When trigonal Pt2CuAl (No. 156) is calculated with DFT-PBEsol, the Debye temperature from elastic wave velocities is 322.6 K.

We ran MACE-MPA-0 (machine-learned potential) on monoclinic LaYCu2O4 (No. 10) and found that its Debye temperature from elastic wave velocities is 343.9 K.

We ran DFT-PBEsol on monoclinic ordered Ga0.5Al0.25In0.25As0.25Sb0.75 (No. 8) (remark: doubtful) and found that its Debye temperature from elastic wave velocities is 251.0 K.

When tetragonal TiNbC2 (No. 123) is calculated with DFT-PBEsol, the Debye temperature from elastic wave velocities is 873.6 K.

We ran DFT-PBEsol on tetragonal In2AlSb3 (No. 119) and found that its Debye temperature from elastic wave velocities is 218.1 K.

We ran DFT-PBE on rhombohedral ordered Sc0.5In0.5N (No. 160) and found that its Debye temperature from elastic wave velocities is 407.2 K.

When K3NaF4 (Pm-3m) is calculated with DFT-PBEsol, the Debye temperature from elastic wave velocities is 355.4 K.

When cubic ordered Ta0.5Nb0.5 (No. 221) is calculated with DFT-PBE, the Debye temperature from elastic wave velocities is 255.8 K. In the lab, Ta0.5Nb0.5 (alloy, Im-3m) shows a Debye temperature of 260 K (calorimetric, low-temperature specific heat).